Computed values

Crystal, Symmetry, Case, measured, Method, Remark, Result
Co₂LiO₄, P2/m, -, -, r²SCAN+U, -, distance to the convex hull 49 meV atom⁻¹; calculated density 4.83 g/cm^3
monoclinic gallium(III) oxide, -, chlorine-tin pair (Cl_O–Sn_Ga), -, PBE0, -, "association energy ((Cl_O–Sn_Ga)²⁺ from Cl_O⁺ + Sn_Ga⁺, energy cost of separating the pair) -0.87 eV"
GaLaBr₄, C2/m, -, -, r²SCAN+rVV10, -, electric field gradient Vzz at La 10.3 ×10²¹ V/m²; EFG asymmetry parameter η at the La site 0.99; absolute value of the nuclear quadrupole coupling constant of lanthanum 51.4 MHz; maximum lanthanum nuclear quadrupole resonance (NQR) frequency 9.85 MHz; electric field gradient Vzz at Ga 1.94 ×10²¹ V/m²; EFG asymmetry parameter η at the Ga site 0.24
zirconium tritelluride (ZrTe₃), P2₁/m, -, -, HSE06+SOC, -, S_undoped(300 K) with DOS scattering -32 μV/K; S_undoped(600 K) with DOS scattering -52 μV/K; S_undoped(900 K) with DOS scattering -67 μV/K
GaNi₂Y₂, Immm, -, -, r²SCAN, -, cell volume per atom 18.4 Å3/atom
Hf3ZrIn3, P63/m, "(0001) surface, 10.0 Å film", -, HISS, -, D(E) averaged from about 0.2 eV below to about 0.2 eV above EF 0.652 states/eV per atom
ordered In₀.₅Ga₀.₅Se, R3m, -, -, HSE06+D3, -, theoretical electronic band gap 1.25 eV
YLa₂SbAs, Pmc2₁, -, -, GGA-PBEsol, -, D(E) averaged from about 0.2 eV below to about 0.2 eV above EF 0.958 states/eV per atom
strontium magnesium fluoride (SrMgF₄), P2₁/c, -, -, r²SCAN shifted to the HSE06 gap, -, refractive index nearly perpendicular to (100) at a wavelength of 589 nm 1.42; refractive index at 589 nm at 7° to the c axis 1.44; refractive index nb at 589 nm 1.44
Al₄InAu₃Ca₂, P4̄m2, -, -, r²SCAN, -, "optical dielectric constant (real part, 633 nm) -8.2; imaginary part of the relative permittivity at 633 nm 14"
IrNi₂La, R3̄m, -, -, r²SCAN, -, formation energy -0.41 eV atom⁻¹
Sr8Al, I4/mmm, -, -, r²SCAN, -, mean Bader effective charge QB of Sr 0.33 e; mean Bader effective charge QB of Al -2.67 e
IrV₆Sb, Pm3̄, -, -, r²SCAN, -, Sb 5p electron count per atom (filled states) 3.6; centre of gravity of the occupied Sb 5p states with respect to the Fermi energy -4.83 eV
PdNb₂Ta, Cmmm, -, -, r²SCAN, -, stiffness matrix element C11 240 GPa; stiffness matrix element C12 165 GPa; stiffness matrix element C13 170 GPa; stiffness matrix element C22 285 GPa; stiffness matrix element C23 125 GPa; stiffness matrix element C33 299 GPa
In2Ga2Al3As7, R3m, -, -, SCAN+rVV10, doubtful: it includes the strain energy of another functional's geometry, formation energy -0.41 eV atom⁻¹
PtNi₄, I4/m, -, -, r²SCAN, -, bulk modulus B 224 GPa
Heusler ScPd2Sn, Fm-3m, "(110) surface, 6.9 Å film", "bulk ScPd2Sn (Fm-3m): band gap = 0 eV (a metal, no gap)", HSE, -, theoretical electronic band gap 0.00 eV
InAuAg₂, F4̄3m, -, -, LAK, -, theoretical electronic band gap 0.00 eV
TlLa₃C, Pm3̄m, -, -, r²SCAN, -, PDOS(EF) of lanthanum 5d orbitals per eV per atom of La 0.46; PDOS(EF) of lanthanum 4f orbitals per eV per atom of La 0.073; PDOS(EF) of thallium 6s orbitals per eV per atom of Tl 0.006; PDOS(EF) of thallium 6p orbitals per eV per atom of Tl 0.62; PDOS(EF) of carbon 2p orbitals per eV per atom of C 0.42
GaPd₂Ca₅, I4/mcm, -, -, r²SCAN, -, closest Pd–Pd contact distance 2.73 Å; minimum calcium–palladium bond distance d_min 3.01 Å; minimum calcium–gallium bond distance d_min 3.29 Å
Au₃Na₂RbP₂, R3̄m, -, -, r²SCAN, -, mean Bader effective charge QB of Rb 0.77 e; mean Bader effective charge QB of Na 0.85 e; mean Bader effective charge QB of Au -0.37 e; mean Bader effective charge QB of P -0.68 e
In₅Y₄Ba, P4/mmm, -, -, r²SCAN, -, stiffness matrix element C11 57.2 GPa; stiffness matrix element C12 50.0 GPa; stiffness matrix element C13 42.6 GPa; stiffness matrix element C33 72.3 GPa; stiffness matrix element C44 40.9 GPa; stiffness matrix element C66 44.0 GPa
ZnHg₂Be₃S₆, P3m1, biaxially strained by -2.4% in the (0001) plane, -, GGA-PBEsol, -, min. optical phonon freq. at Γ (imag. as negative) 10.74 1/cm
Cu2O, Pn-3m, Cl on O's site next to Na on Cu's site, -, HSE, Cl_O–Na_Cu(-1) has rearranged away from the named sites; the host may rearrange around Cl_O(-1), "association energy ((Cl_O–Na_Cu)⁻ from Cl_O⁻ + Na_Cu⁰, energy cost of separating the pair) 0.30 eV"
Al₃Cu₅Ir₄, P3m1, -, -, GGA-PBEsol, -, D(E) averaged from about 0.4 eV below to about 0.4 eV above EF 0.546 states/eV per atom
rhombohedral BiI3, R-3, "interstitial Li, in equilibrium with the phases into which the crystal would decompose", -, r²SCAN+rVV10 with HSE06 band edges, further charges may be stable, defect formation energy with EF halfway between the VBM and CBM -0.07 eV
tungsten aluminum boride (WAlB), Cmcm, conduction electrons, -, r²SCAN+SOC, "The undoped crystal's own electrons and holes change the coefficient by 10 μV/K or more up to 10²¹ per cm³ at 300 K, up to 10²¹ at 600 K and up to 10²¹ at 900 K, and the second set's often at heavier doping and lower temperature too. Those values hang on the overlap, and on giving electrons and holes the same relaxation time. r2SCAN can close a real gap. HSE06 gives these bands no gap", thermopower S with 1e+18 carriers/cm³ at 900 K -20 μV/K; thermopower S with 1e+19 carriers/cm³ at 900 K -21 μV/K; thermopower S with 1e+20 carriers/cm³ at 900 K -21 μV/K; thermopower S with 1e+21 carriers/cm³ at 900 K -27 μV/K
Cu₃Ag₂F₈, C2/m, -, -, r²SCAN, -, G-modulus 7.7 GPa; Young's modulus 21.8 GPa; Poisson's ratio 0.41; calculated density 5.21 g/cm^3; bulk modulus 30.6 GPa; universal anisotropic index 12
AlW₂V, Ama2, -, -, r²SCAN, -, reflectance at 450 nm 56 %; reflectance at 550 nm 56 %; reflectance at 633 nm 57 %; reflectance at 650 nm 58 %
RuNi₂La₆, P2₁/c, Ru-99 Moessbauer spectrometry, -, r²SCAN, -, Ru isomer shift relative to Ru metal 0.44 mm/s; signed quadrupole coupling constant (QCC) of Ru 0.20 mm/s; electric field gradient Vzz at Ru 2.54 ×10²¹ V/m²; EFG asymmetry parameter η at the Ru site 0.98
Co₂FeMn, Imm2, -, -, r²SCAN+SOC, -, spin magnetization 2.43 T
Ga₃Na₃Te₂O₁₂, Ia3̄d, -, -, r²SCAN, -, electric field gradient Vzz at Na 0.53 ×10²¹ V/m²; EFG asymmetry parameter η at the Na site 0.67; absolute value of the nuclear quadrupole coupling constant of sodium 1.34 MHz; maximum sodium nuclear quadrupole resonance (NQR) frequency 0.721 MHz; electric field gradient Vzz at Ga -2.42 ×10²¹ V/m²; EFG asymmetry parameter η at the Ga site 0.00